crystal, symmetry, functional, remark, E_f [eV/atom], measured
K2ZrTaC6, "Fm-3m, no. 225", rSCAN, doubtful: it includes the strain energy of another functional's geometry, 1.51, -
BiInSb2Te6, "Cm, no. 8", DFT-LDA, -, -0.18, -
Ba4Sr3MgSi4, Pm, DFT (PBEsol), -, -0.38, -
Ta4InC2As, "P-6m2, no. 187", AM05, doubtful: it includes the strain energy of another functional's geometry, -0.55, -
Na4NpO5, "I4/m, no. 87", r2SCAN+U, -, -2.42, "formation enthalpy = -2300 kJ/mol (298.15 K, solution calorimetry)"
Y4Te3Se2S2, "C2, no. 5", MACE-MPA-0 (machine-learned potential), -, -1.63, -
HfOS (hafnium oxysulfide), "P2_13, no. 198", r2SCAN meta-GGA, -, -2.81, -
BTe, "C2/m, no. 12", HSE06+D3, -, 0.10, -
BaLa2In2S7, "Pbam, no. 55", vdW-DF2, -, -1.69, -
Er4RhTe3, P2/c, r2SCAN+rVV10, -, -1.37, -
BaAg3Al2, "P6/mmm, no. 191", r2SCAN+rVV10, -, -0.18, -
Rh2NiGa, P4/mmm, r2SCAN meta-GGA, -, -0.39, -
Cs2ZrSb2, "Ibam, no. 72", r2SCAN+rVV10, -, -0.68, -
BaNb2O3(PO4)2, "R-3m, no. 166", r2SCAN meta-GGA, -, -2.85, -
Cu4ZrS4, I-42m, PET-OMAD-S+D3(BJ) (machine-learned potential), -, -0.65, -
NaBaSeF, "P4/nmm, no. 129", DFT-LDA, doubtful: it includes the strain energy of another functional's geometry, -2.44, -
AgSb2As, "P4mm, no. 99", r2SCAN meta-GGA, -, 0.13, -
PtAu2In, "P4/mmm, no. 123", HSE06 hybrid DFT, doubtful: it includes the strain energy of another functional's geometry, -0.27, -
YPoI, "Pmmn, no. 59", r2SCAN+rVV10, -, -1.46, -
Sr3Au9Ga2, Immm, r2SCAN meta-GGA, -, -0.57, -
CsScMo2O8, P-3m1, r2SCAN meta-GGA, -, -2.59, -
Al2SbAs, "I-42d, no. 122", r2SCAN+rVV10, -, -0.40, -
CuPdAs, "P4/nmm, no. 129", DFT (PBEsol), -, -0.15, -
Pb3GeO5, "P-43m, no. 215", HSE06 hybrid DFT, -, -1.21, -
CsCdMoF6, "Imma, no. 74", r2SCAN+U, -, -2.77, -
orthorhombic germanium(II) sulfide, "Pnma, no. 62", rVV10, -, -0.36, "formation enthalpy = -69 kJ/mol, or -0.358 eV/atom (298 K)"
spinel LiTi2O4, -, r2SCAN+D3, -, -3.12, -
HfTi2GeO8, "P2/m, no. 10", HSE06 hybrid DFT, -, -2.95, -
MgSc7In23TcS48, "R3, no. 146", r2SCANh, -, -1.08, -
Tl3Nd2DyTe6, "C2/m, no. 12", r2SCAN+rVV10, -, -1.25, -
Mg3IrPd2Ga3, "P-62m, no. 189", r2SCAN meta-GGA, -, -0.56, -
YScPdZn, "Amm2, no. 38", HSE06 hybrid DFT, doubtful: it includes the strain energy of another functional's geometry, -0.65, -